Computed values

Compound  Symmetry  Functional  Remark  net magnetization [μB per atom]  experiment
Mg$_2$Ti$_3$Ag  P4/mmm  optB88-vdW  doubtful: it relaxed to a cell whose proportions differ from the given one's by over 8%  0.2  -
Ti2Os3Al  P-3m1  DFT-r2SCAN  -  0.0  -
ZrVSn  P4/nmm  DFT-r2SCAN  -  0.0  -
FeIn$_{24}$Si$_{11}$S$_{36}$  P1  r2SCAN+rVV10  the magnetic order is undecided  0.1  -
Al$_2$CO  I-42d  DFT-r2SCAN  -  0.0  -
Ba$_2$SrUAs$_4$  P2/m  r2SCAN+rVV10  -  0.0  -
V$_2$MoO$_5$  C2/m  r2SCAN+U  the magnetic order is undecided  0.0  -
TiFeCoSi  F-43m  DFT-r2SCAN  -  0.0  saturation moment per atom = 0.3108 μB (magnetometry)
CuSbTeSe  P63mc  DFT-HSE06  -  0.0  -
NbFeSi  Cmcm  DFT-r2SCAN  -  0.0  -
Nb2CN  R-3m  DFT-r2SCAN  -  0.0  -
Ir$_2$NiAg$_2$  R-3m  optPBE-vdW  -  0.0  -